Values from experiment

HoPt3 (Pm-3m, Z = 1, X-ray powder diffraction) | measured | unit cell volume 67.12 Å³
NiS (NiAs type, P63/mmc, 4 atoms per cell, composition may deviate from nominal) | measured | unit cell volume 54.73 Å³